- barium lead sulfide BaPbS2 in Pm, no. 6: GGA-PBEsol speed of sound (shear waves, polycrystal) 1.691 km s⁻¹, θD^el 182.6 K
- NaI(100)/SrMg2N2(0001): r2SCAN+rVV10 work of separation W_sep 0.297 J m-2, minimum atom–atom distance between film and substrate 2.76 Å, interfacial dipole energy 0.294 eV
- AlCoLaO6Y in Pc, no. 7: r²SCAN D_calc 6.41 g/cm3, formation energy with respect to competing phases 36 meV/atom, E_coh per atom 6.42 eV per atom
- farringtonite-type Co3(PO4)2 in P21/c: r2SCAN+U volume per atom 12 Å³ per atom [lab value: volume 12.29 Å³/atom (diffraction)]
- Ru2Al3 in I4/mmm, (110) surface, 8.7 Å film: r²SCAN density of states N(E) averaged over approximately EF ± 0.2 eV 0.427 states/eV per atom
- natalyite (NaO6Si2V): r²SCAN lattice parameter along the a axis 9.655 Å, b lattice parameter 8.707 Å, length of lattice vector c 5.296 Å, lattice parameter β 106.63 ° [lab value: a = 9.634, b = 8.741, c = 5.296 Å (on the paper's own axes)]
- Ag2MgS4Si in I-4, no. 82: r²SCAN elastic tensor component C11 79.7 GPa, elastic tensor component C12 55.0 GPa, elastic tensor component C13 55.4 GPa, elastic tensor component C33 76.2 GPa, elastic tensor component C44 19.3 GPa, elastic tensor component C66 25.2 GPa
- iridium silicide IrSi in Pmmn, no. 59: RPA@r2SCAN E_form -0.5 eV per atom [lab value: IrSi (Pnma): formation enthalpy -0.6612 eV/atom (powder, high-temperature mixing calorimetry)]
- B2MgO5Sr in P21/c, no. 14, Li substituting for Sr: r2SCAN with HSE06 band edges (remark: further charges may be stable) (0/−1) CTL above the VBM 1.95 eV, (0/−1) CTL below the CBM 4.68 eV
- SrO(100)/GaS(0001): r2SCAN+rVV10 work of separation W_sep 0.31 J m-2, minimum atom–atom distance between film and substrate 3.30 Å, interfacial dipole energy -0.36 eV
- GeMgN2 in R-3m, no. 166, +1% strain along [11-20], no Poisson relaxation: GGA-PBEsol computed VBM–CBM gap 2.3 eV [lab value: GeMgN2 (Pna21): band gap 4.28 eV (film, optical transmittance)]
- Hg2MgSSe2 in Cmc21, no. 36: HSE computed VBM–CBM gap 1.3 eV
- Cd5SeTe4 in I-4m2, no. 119, (100) surface, thickness t = 6.8 Å: HSE03 surface ionization potential (IP) 5.7 eV
- Mg2InSbO6 in R3, at 600 K: r²SCAN phonon thermal conductivity in the a direction inside one 100 nm grain 3.7 W/mK, lattice contribution to the thermal conductivity along b within one grain of size 100 nm 3.7 W/mK, lattice thermal conductivity along the c axis within a single 100 nm grain 3.8 W/mK
- titanium manganese silicide Ti2Mn3Si4 in Cmce, no. 64: r2SCAN+SOC orbital magnetic moment of titanium with spins along the a axis -0.002 μB, orbital magnetic moment of titanium with spins along c -0.001 μB
- Pb2S3SeSn2 in R-3m, no. 166, -1.5% uniaxial deformation along [0001]: r²SCAN lattice parameter along the a axis 4.226 Å, length of lattice vector c 40.59 Å, D_calc 6.563 g/cm3, average nearest-neighbor distance 2.950 Å, distance from selenium to the closest atom in its first coordination shell 2.998 Å, maximum first-shell bond length around selenium 2.998 Å
- intermetallic Sr3La in P-6m2, no. 187: r²SCAN number of interstitial electrons per formula unit 0.18
- palladium platinum selenide PdPtSe2 in P21/c, no. 14, start: r²SCAN: G0W0 from r2SCAN lowest direct r2SCAN+G0W0 bandgap 0.92 eV, Eg,dir − Eg (G0W0 on r2SCAN) 0.10 eV
- amorphous tantalum strontium oxide (Sr/(Ta+Sr) = 0.39): r2SCAN+rVV10 (remark: a learned potential made the glass; this method failed its lab check; its conductivities tend to be low) κAF at 600 K 0.666 W/mK
- BrF3 in Cmc21, no. 36: r2SCAN+rVV10 average net Bader charge per Br atom 1.60 e, average net Bader charge per F atom -0.53 e
- WMoO6 in P-1: r²SCAN D_calc 5.83 g/cm3, formation energy with respect to competing phases 1 meV/atom, E_coh per atom 6.02 eV per atom
- Ba3Fe2Ta6O21 in C2/c: r2SCAN+U mh* (∥ b) 2.2 mₑ, hole eff. mass (2° from a) 5.0 mₑ, mh* (2° from c*) 19 mₑ
- strontium plutonium hafnium arsenide Sr3Pu2HfAs6 in C2/m, no. 12: r2SCAN+rVV10 average net Bader charge per Sr atom 1.41 e, average net Bader charge per Pu atom 1.60 e, average net Bader charge per Hf atom 1.89 e, average net Bader charge per As atom -1.55 e
- C22H16N2O in P1, no. 1: r2SCAN+rVV10 shifted to the HSE06 gap principal refractive index at 589 nm (28° from a) 1.87, refractive index (589 nm, 23° from c) 1.89, refractive index n at 31° from [010] (λ = 589 nm) 1.98